Computed values

At the PBEsol level, MoW7 in Im-3m shows a volume of 15.6 Å³/atom.
According to r2SCAN+U, NaTi2O4 in P21/m has a volume of 12.5 Å³/atom. Experiment gives NaTi2O4 (Pnma) a volume of 10.51 Å³/atom (diffraction).
At the r²SCAN level, Al$_{2}$Zr$_{3}$Te$_{8}$Cl$_{2}$ in P$\bar{3}$m1 shows a net moment of 0.00 μB/atom.
According to r²SCAN, K$_{2}$ZnSiTe$_{4}$ in C2 has a volume of 36.2 Å³/atom.
At the r²SCAN level, La$_{3}$YI$_{2}$O$_{12}$Cl$_{2}$ in P2 shows a net moment of 0.00 μB/atom.
At the PBE+D3(BJ) level, a sheet of alpha-PtO2 in P-3m1 (1 layer) shows a cleavage energy of 0.46 J/m2.
According to PBEsol, Al2InN3 in P-3m1 (on the lattice of Sc2InN3) (remark: doubtful) has a mean electronic relative permittivity of 8.571 and a long-wavelength refractive index (mean over directions) of 2.928.
According to r²SCAN, ThCuSbO in P4/nmm has a density of 9.58 g/cm³, an energy above competing phases of 31 meV/atom, a cohesive energy of 5.71 eV/atom and a states at Fermi level of 0.05 per eV per atom.
At the r2SCAN+rVV10 level, BaHgO$_{2}$ in R$\bar{3}$m shows a density of 6.57 g/cm³, an energy above competing phases of -83 meV/atom and a cohesive energy of 3.96 eV/atom.
According to PBE+D3(BJ), a two-dimensional (2D) nanosheet of Bi$_{2}$Sb$_{2}$Se$_{3}$Te$_{3}$ in C2/m (1-layer-thick film) has a cleavage energy of 0.44 J/m2.
According to PBEsol, B1 PbTe (under biaxial strain of +1.5% in the (001) plane, other dimensions fixed) has a lowest optical phonon at the zone centre (negative if imaginary) of 20.25 cm⁻¹.
At the PBEsol level, KMgH$_{3}$ in Pm$\bar{3}$m (remark: without LO-TO splitting) shows a top optical phonon of 1213 cm-1.
According to r²SCAN, Ti5AuN2 in Cmmm has a net moment of 0.00 μB/atom.
At the r²SCAN level, YPdAgGe$_{2}$ in I$\bar{4}$m2 shows a density of 7.93 g/cm³, an energy above competing phases of 34 meV/atom, a cohesive energy of 4.38 eV/atom and a states at Fermi level of 0.30 per eV per atom.
At the r²SCAN level, La3YAl4O12 in Im-3m (remark: doubtful) shows a hole mass (harmonic mean over directions) of 0.872 m_e.
According to HSE06@PBE, cubic KTaO$_{3}$ (ε$_{biax}$ = +0.75% in the (001) plane) has a computed smallest direct gap of 4.527 eV. In experiments on unstrained KTaO3 (Pm-3m), the smallest direct gap is 4.15 eV (295 K, spectroscopic ellipsometry).
According to r2SCAN, for the best-conducting or the mean polarisation, Sc$_{2}$Ni$_{12}$P$_{7}$ in P$\bar{6}$ (remark: above a zero of ε1 at 1.48 eV that is too damped to count) has an energy of the lowest plasmon for the best-conducting or the mean polarisation of 20.56 eV.
According to PBE, SrMg2N2 in P-3m1 (+1.6% biaxial strain in the (0001) plane, other dimensions held) has a hole mass (harmonic mean over directions) of 0.350 m_e and a mean in-plane stress, positive in tension of 3.327 GPa.
At the r²SCAN level, scheelite-type CsTcO$_{4}$ shows a computed band gap of 4.03 eV.
At the r²SCAN level, Zr$_{8}$Ti$_{2}$Sb$_{7}$ in P312 shows a volume of 21.7 Å³/atom.
At the r²SCAN level, CaRh$_{3}$Ge$_{2}$ in Imma shows a density of 8.08 g/cm³, a cohesive energy of 5.13 eV/atom and a states at Fermi level of 0.36 per eV per atom.
According to r2SCAN+D3, SbOCl4 in P1 has a density of 3.03 g/cm³.
According to r²SCAN, W$_{2}$Ge$_{3}$ in I4/mmm has an energy of formation of 0.31 eV/atom.
According to r²SCAN, ThRuSn in Pnma has a volume of 22.8 Å³/atom.